Computed values

CaLa2SnO6 (P21/c) by a hybrid's calculation of manganese's light (HSE06 ΔSCF on r2SCAN+U's structure, scaled to measurement) → Mn²⁺ emission energy 1.97 eV
cubic Cd$_4$B$_6$O$_{13}$ (I$\bar{4}$3m) by a hybrid's calculation of manganese's light (HSE06 ΔSCF on r2SCAN+U's structure, scaled to measurement) → Mn²⁺ emission energy 2.27 eV
monoclinic MgBe$_2$Se$_3$ (Cc) by a hybrid's calculation of manganese's light (HSE06 ΔSCF on r2SCAN+U's structure, scaled to measurement) → Mn²⁺ emission energy 2.072 eV
tetragonal Mg$_5$SeS$_4$ (I4/mmm) by a hybrid's calculation of manganese's light (HSE06 ΔSCF on r2SCAN+U's structure, scaled to measurement) → Mn²⁺ emission energy 1.872 eV